Task: estimate the r2SCAN+rVV10 result for CsNbNiSe3 (No. 11).
Answer: E_hull 10 meV atom⁻¹, cohesive energy of the solid 4.44 eV per atom, D(EF) 0.08 per eV per atom, unrenormalised electronic heat capacity coefficient 1.14 mJ/(mol K²) and ρ_calc 5.79 g cm⁻³

Experimentally, SnSe (Pnma) has a standard entropy of 89.5 J/(mol K) (298.15 K). Experimentally, SnSe (α, Pnma) has a heat capacity of 51.91 J/(mol K) (298.15 K).
Q: What does DFT (PBEsol) give for rock-salt SnSe (No. 225)?
A: The isotropically averaged linear thermal expansion coefficient (TEC) at 300 K is 20.23 ppm/°C, the overall Grueneisen parameter (T = 300 K) is 2.323, the constant-pressure heat capacity (Cp) at 300 K is 51.06 J/(mol K) and the entropy at 298.15 K is 93.80 J/(mol K).

Task: estimate the PET-OMAD-S (machine-learned potential) result for TiMo2 (No. 69).
Answer: lowest q = 0 optical phonon frequency ν_opt (minus sign if imaginary) 152.2 cm-1, isotropically averaged linear thermal expansion coefficient (TEC) at 300 K 6.438 ppm/°C, overall Grueneisen parameter (T = 300 K) 1.501, constant-pressure heat capacity (Cp) at 300 K 70.14 J/(mol K) and entropy at 298.15 K 86.61 J/(mol K)

Task: estimate the r2SCAN+rVV10 result for Bi2TeSe2 (R3m).
Answer: phonon entropy at 50 K 48.5 J/(mol K), phonon entropy at 100 K 111.0 J/(mol K), phonon entropy at 200 K 190.0 J/(mol K), phonon entropy at 298 K 238.0 J/(mol K), phonon entropy at 600 K 324.5 J/(mol K) and phonon entropy at 1000 K 388.0 J/(mol K)

Task: estimate the DFT (r2SCAN) result for CrNi5 (No. 189).
Answer: E_hull 63 meV atom⁻¹, cohesive energy of the solid 4.40 eV per atom, D(EF) 0.86 per eV per atom, unrenormalised electronic heat capacity coefficient 12.24 mJ/(mol K²) and ρ_calc 8.77 g cm⁻³

Q: What does r2SCAN+rVV10 give for ScInS3 (No. 36)?
A: The phonon entropy at 50 K is 17.5 J/(mol K), the phonon entropy at 100 K is 49.0 J/(mol K), the phonon entropy at 200 K is 107.5 J/(mol K), the phonon entropy at 298 K is 150.5 J/(mol K), the phonon entropy at 600 K is 233.0 J/(mol K) and the phonon entropy at 1000 K is 296.0 J/(mol K).

Q: What does DFT (r2SCAN) give for PtAu8Zn2 (C2/m)?
A: The E_hull is 80 meV atom⁻¹, the cohesive energy of the solid is 3.36 eV per atom, the D(EF) is 0.30 per eV per atom, the unrenormalised electronic heat capacity coefficient is 7.8 mJ/(mol K²), the ρ_calc is 17.25 g cm⁻³ and the heat of formation with spin-orbit effects included is -0.091 eV per atom.

Task: estimate the r2SCAN, harmonic result for Nb3W (No. 67).
Answer: upper edge divided by lower edge of the lowest-frequency gap in the r2SCAN phonon spectrum (set to 1 without a gap) 1, DFT-r2SCAN zero point energy 29.5 meV atom⁻¹ and lattice vibrational entropy (r2SCAN, T = 298 K) 134.4 J/(mol K)

Q: What does DFT (r2SCAN) give for MgAu8Zn2 (No. 12)?
A: The E_hull is 3 meV atom⁻¹, the cohesive energy of the solid is 3.16 eV per atom, the D(EF) is 0.23 per eV per atom, the unrenormalised electronic heat capacity coefficient is 5.9 mJ/(mol K²), the ρ_calc is 15.53 g cm⁻³ and the heat of formation with spin-orbit effects included is -0.255 eV per atom.

Task: estimate the r2SCAN, quasi-harmonic to first order, at constant pressure, with the electrons' part, if any result for Na6ZnO4 (No. 186).
Answer: CP (r²SCAN, T = 300 K) 246 J/(mol K)

Task: estimate the DFT (r2SCAN) result for NiCuSn2 (No. 51).
Answer: E_hull 97 meV atom⁻¹, cohesive energy of the solid 3.79 eV per atom, D(EF) 0.43 per eV per atom, unrenormalised electronic heat capacity coefficient 4.04 mJ/(mol K²), ρ_calc 8.23 g cm⁻³ and heat of formation with spin-orbit effects included -0.019 eV per atom

Q: What does PBEsol+DMFT give for Ta2RuCo3 (No. 166)?
A: The Sommerfeld constant is 28.434 mJ/(mol K²).

Task: estimate the r2SCAN+rVV10 result for C5H6AgClN2O4 (No. 2).
Answer: heat capacity Cv at 50 K 70 J/(mol K), heat capacity Cv at 100 K 106 J/(mol K), heat capacity Cv at 200 K 160 J/(mol K), heat capacity Cv at 298 K 211 J/(mol K), heat capacity Cv at 600 K 321 J/(mol K) and heat capacity Cv at 1000 K 388 J/(mol K)

Q: What does DFT (r2SCAN) give for Mg5In6Sn (Immm)?
A: The E_hull is 51 meV atom⁻¹, the cohesive energy of the solid is 2.28 eV per atom, the D(EF) is 0.38 per eV per atom, the unrenormalised electronic heat capacity coefficient is 10.8 mJ/(mol K²), the ρ_calc is 5.50 g cm⁻³ and the heat of formation with spin-orbit effects included is -0.095 eV per atom.

Measurements on ZrTe2 (P-3m1) find a cohesive energy of 4.58 eV per atom (heats of formation), a density of 6.38 g/cm³ and a formation enthalpy of -294.1 kJ/mol (powder, 298.15 K, fluorine combustion calorimetry).
Q: What does r2SCAN+rVV10 give for ZrTe2 (R-3m)?
A: The E_hull is 15 meV atom⁻¹, the cohesive energy of the solid is 4.70 eV per atom, the D(EF) is 0.19 per eV per atom, the unrenormalised electronic heat capacity coefficient is 1.35 mJ/(mol K²), the ρ_calc is 5.98 g cm⁻³ and the heat of formation with spin-orbit effects included is -1.037 eV per atom.

Task: estimate the DFT (r2SCAN) result for BaIrZn2Ge (No. 123).
Answer: E_hull 71 meV atom⁻¹, cohesive energy of the solid 3.63 eV per atom, D(EF) 0.54 per eV per atom, unrenormalised electronic heat capacity coefficient 6.40 mJ/(mol K²), ρ_calc 7.79 g cm⁻³ and heat of formation with spin-orbit effects included -0.434 eV per atom

Measurements on BaF2 (Fm-3m) find a heat capacity of 71.1 J/(mol K) (300.7 K).
Task: estimate the r2SCAN, quasi-harmonic to first order, at constant pressure, with the electrons' part, if any result for fluorite-type BaF2.
Answer: CP (r²SCAN, T = 300 K) 71.7 J/(mol K)

Task: estimate the DFT (PBEsol) result for Al2CO (No. 115).
Answer: lowest q = 0 optical phonon frequency ν_opt (minus sign if imaginary) 299.3 cm-1, isotropically averaged linear thermal expansion coefficient (TEC) at 300 K 5.107 ppm/°C, overall Grueneisen parameter (T = 300 K) 0.907, constant-pressure heat capacity (Cp) at 300 K 67.48 J/(mol K) and entropy at 298.15 K 52.04 J/(mol K)

Task: estimate the PBEsol+DMFT result for Nb4CuSn (No. 97) (in the Nb4CuGa lattice).
Answer: Sommerfeld constant 9.930 mJ/(mol K²)

Task: estimate the r2SCAN+U result for SrNi2F8 (No. 5).
Answer: phonon entropy at 50 K 20 J/(mol K), phonon entropy at 100 K 69 J/(mol K), phonon entropy at 200 K 170 J/(mol K), phonon entropy at 298 K 254 J/(mol K), phonon entropy at 600 K 426 J/(mol K) and phonon entropy at 1000 K 561 J/(mol K)

Q: What does r2SCAN+rVV10 give for IrI2F2 (No. 65)?
A: The E_hull is 0.0 meV atom⁻¹, the cohesive energy of the solid is 3.42 eV per atom, the D(EF) is 0.26 per eV per atom, the unrenormalised electronic heat capacity coefficient is 3.10 mJ/(mol K²), the ρ_calc is 8.04 g cm⁻³ and the heat of formation with spin-orbit effects included is -0.963 eV per atom.

Task: estimate the PBEsol+DMFT result for W2CoAg (Pmm2) (at 6 GPa).
Answer: Sommerfeld constant 9.808 mJ/(mol K²)

Task: estimate the DFT (r2SCAN) result for ZrTa4Mn5 (No. 123).
Answer: E_hull 60 meV atom⁻¹, cohesive energy of the solid 5.44 eV per atom, D(EF) 0.36 per eV per atom, unrenormalised electronic heat capacity coefficient 8.5 mJ/(mol K²), ρ_calc 12.52 g cm⁻³ and heat of formation with spin-orbit effects included -0.082 eV per atom

Task: estimate the r2SCAN+rVV10 result for NbNi2Te2Se (No. 11).
Answer: E_hull 38 meV atom⁻¹, cohesive energy of the solid 4.52 eV per atom, D(EF) 0.42 per eV per atom, unrenormalised electronic heat capacity coefficient 6.00 mJ/(mol K²), ρ_calc 7.01 g cm⁻³ and heat of formation with spin-orbit effects included -0.466 eV per atom